| compound | space group | system | theory | result | experiment |
|---|---|---|---|---|---|
| Co5FeO12 | C2/m | - | r2SCAN + SOC | magnetocrystalline anisotropy constant 0.20 MJ/m³; MAE 0.044 meV per magnetic atom; spin magnetization 0.19 T | - |
| Sc5In | Amm2 | - | r2SCAN | resistivity × MFP, worst axis 219 ×10⁻¹⁶ Ω m² | - |
| La2CSe | R-3m, rhombohedral | - | r2SCAN | average volume per atom 25 Å³/atom | - |
| yttrium cobalt phosphide (Y2Co12P7) | P-6, hexagonal | - | r2SCAN + SOC | spin magnetization 0.43 T | saturation moment per atom 0.1762 μB (powder, 1.4 K, pulsed-field magnetisation up to 56 T) |
| β-oxygen | R-3m, rhombohedral | -2% (0001) biaxial strain | rVV10 | net spin moment 1.0 μB/atom | - |
| BaAg2SiTe3S | Cm, monoclinic | - | HSE06 | theoretical E_g (direct) 1.27 eV; theoretical fundamental gap including spin–orbit effects 1.27 eV; theoretical E_g^dir (with SOC) 1.27 eV | - |
| barium tungsten oxide (Ba2WO5) | Pnma, orthorhombic | W 4f level, reference: tungsten, in space group 229 | r2SCAN | binding energy with respect to the top of the valence band 33.00 eV; core-electron binding energy shift (ΔCEBE) 1.60 eV; initial-state shift 0.04 eV; final-state contribution to the core-level shift 1.56 eV | - |
| La-Mg-Al compound LaMg3Al8 | P3m1, trigonal | - | r2SCAN | average volume per atom 20 Å³/atom | - |
| koechlinite (Bi2MoO6) | - | (100) surface, O-terminated, with half a plane of O, Mo, 2 Bi, half a plane of O and 3 O beneath, from the bulk band edges | HSE06 | valence band maximum below the vacuum level 6.8 eV | - |
| La8As4Se3S | R-3m | - | r2SCAN+rVV10 | real dielectric function ε_1(633 nm) 5.5; dielectric loss factor ε″ at 633 nm wavelength 1.2 | - |
| barium palladium platinum antimonide (BaPdPtSb2) | I4/mmm, tetragonal | - | r2SCAN+rVV10 | resistivity × MFP, worst axis 51.2 ×10⁻¹⁶ Ω m² | - |
| MnSbO4 | Cmmm, orthorhombic | 300 K | r2SCAN+U | frequency at 50% cumulative lattice thermal conductivity 114 cm^-1; frequency at 90% cumulative lattice thermal conductivity 278 cm^-1 | - |